Simulation summary

| Formula | Space group | System | Method | Remark | Result | experiment |
|---|---|---|---|---|---|---|
| gamma-TeO₂ | - | electron transport | r2SCAN with spin–orbit coupling | - | largest ratio of power factor to scattering time at 300 K with a thermopower of at least 100 μV/K in magnitude 8.2 ×10¹⁰ W/(m K² s) | - |
| TiPtAu | P4/nmm, #129 | - | r²SCAN | - | K_0 191 GPa | - |
| Ba₃Pd | Imm2, #44 | - | r2SCAN+rVV10 | - | NN Ba–Pd separation 3.15 Å | - |
| Cr₂Ti₂O₇ | C2/m, #12 | - | r2SCAN+U | - | K/G 2.70; longitudinal sound velocity 7.81 km/s; transverse sound velocity 3.89 km/s; average sound velocity 4.36 km/s; θ_Debye 566 K; κ_ph,min 1.6 W m⁻¹ K⁻¹ | - |
| diamond-cubic Ge | Fd-3m | P on Ge's site, in the growth that favours it most | r2SCAN with HSE06 band edges | - | formation energy with the Fermi level at midgap 0.58 eV | - |
| Ba2CaF8 | C2/m | - | r²SCAN | - | net magnetization 0.13 T; DOS spin polarization at E_F -100 % | - |
| (SiO₂)₀.₈₀₂(Ta₂O₅)₀.₁₀₂(Y₂O₃)₀.₀₆(Al₂O₃)₀.₀₃₆ glass | - | - | r²SCAN | a learned potential made the glass | E_form -2.994 eV per atom | - |
| ZnTlAlS₄ | I4̄, #82 | - | r²SCAN | - | E_form -0.82 eV per atom | - |
| KBaTa₂O₆ | P4/mmm, #123 | - | r²SCAN | - | E_form -3.07 eV per atom | - |
| barite-type BaBeF₄ | - | (001)-oriented surface, terminated by F over F and Ba | r²SCAN | - | occupied surface-state energy relative to the VBM 0.35 eV; azimuthally averaged tensile surface stress 0.5 N/m | - |
| B2 MgO | - | at 16 GPa | GGA-PBEsol | - | harmonic mean of the directional hole effective masses 1.079 m_e | - |
| LaIrZnAl | R3m, #160 | - | r²SCAN | - | perceptual lightness L* 75; CIE 1976 a* coordinate 7; b* 0.00; C* value in CIELAB color space 7 | - |
| crystalline Ru₃Hf/amorphous HfO₂ gate stack | - | - | r²SCAN | a learned potential made the glass | work function of the separated electrode 4.103 eV; unrelaxed work of separation 3.081 J m⁻² | - |
| B₇₈H₂₂ glass (ρ = 2.230 g/cm³) | - | - | r2SCAN with HSE06's shift | a learned potential made the glass; this method failed a lab check: refractive index | optical constant n at 633 nm 3.325 | - |
| Tl₃Hg₂ZnF₉ | P3̄m1, #164 | - | r²SCAN | - | energy above the hull (EAH) 23 meV/atom; cohesion energy 3.03 eV per atom; density ρ 8.27 g/cm³; heat of formation with spin-orbit effects included -1.882 eV per atom | - |
| amorphous Co60Fe25B15 | - | - | r²SCAN | a learned potential made the glass | density ρ 8.155 g/cm³; average CN 12.42; mean bond length 2.456 Å; E_form 0.034 eV per atom | - |
| wurtzite-stannite Cu₂ZnSnS₄ | - | - | r²SCAN | - | K/G 2.40; longitudinal sound velocity 5.08 km/s; transverse sound velocity 2.63 km/s; average sound velocity 2.94 km/s; θ_Debye 324 K; κ_ph,min 0.79 W m⁻¹ K⁻¹ | Cu2ZnSnS4 (I-4): Debye temperature 294 K (polycrystal, calorimetric, relaxation calorimetry) |
| K3Sr2P | P-3m1 | - | r²SCAN | the magnetic order is undecided | site magnetic moment (max.) 0.04 μB; net magnetization 0.02 T; absolute spin polarisation at the Fermi level 1 % | - |
| NaPu₃Cl₈ | R3̄m, #166 | - | r2SCAN+rVV10 | - | plutonium site moment 5.31 μB | - |
| Ca2Zr3O8 | C2/m | La on Ca's site, in the growth that favours it most | r2SCAN with HSE06 band edges | further charges may be stable | formation energy at the VBM for charge state +1 -4.57 eV | - |
| CaV₂Ga₄ | I4/mmm, #139 | - | r²SCAN | - | Bader volume averaged over Ca sites 12.8 Å^3; Bader volume averaged over V sites 13.1 Å^3; Bader volume averaged over Ga sites 19.7 Å^3 | - |
| NaCl-type YbSe | - | - | vdW-DF-cx | - | lattice constant a 5.754 Å | a = 5.932 Å (NaCl type, 298 K) |
| Ca₃Si₉B₃₆C | R3m, #160 | hole carriers | HSE06 with spin–orbit coupling | - | Seebeck coefficient S at T = 900 K and doping concentration 1e+18 cm⁻³ 701 μV K⁻¹; Seebeck coefficient S at T = 900 K and doping concentration 1e+19 cm⁻³ 503 μV K⁻¹; Seebeck coefficient S at T = 900 K and doping concentration 1e+20 cm⁻³ 306 μV K⁻¹; Seebeck coefficient S at T = 900 K and doping concentration 1e+21 cm⁻³ 125 μV K⁻¹ | - |
| BeCdGeSO₃ | P1, #1 | - | HSE | - | average volume per atom 14.3 Å³/atom | - |